Computed values

formula  space group  case  functional  remark  result  lab value
hexagonal LaAuGe  P63mc  (0001)-plane biaxial strain: -0.75%  r2SCAN+SOC  -  V/N 24 Å³ per atom  unstrained LaAuGe (P63mc): volume 23.45 Å³/atom (diffraction)
orthorhombic gallium antimonate  Cmmm  start: r²SCAN  GW (G0W0 from r2SCAN)  -  calculated band-gap energy 3.6 eV  -
orthorhombic ZnBe(CN2)2  C222  -  DFT-HSE06  -  calculated band-gap energy 4.5 eV  -
ZrOs  Pm-3m  -  DFT-PBEsol  doubtful  average Fermi velocity 9.351 10⁵ m/s  -
cesium silver antimony chloride double perovskite  Fm-3m  (111)-plane biaxial strain: +2.4%  DFT-PBEsol  without LO-TO splitting  highest phonon wavenumber at q = 0 (without LO–TO splitting) 261 cm-1  unstrained Cs2AgSbCl6 (Fm-3m): highest zone-centre phonon 288 cm⁻¹ (powder, Raman)
YBO3  Cmcm  -  r2SCAN+U  -  density 4.01 g cm⁻³  -
cubic Rh2TiGa  Fm-3m  -  DFT-r2SCAN  -  V/N 14 Å³ per atom  -
monoclinic BaCrF4  C2/m  -  r2SCAN+U  -  density 4.59 g cm⁻³  -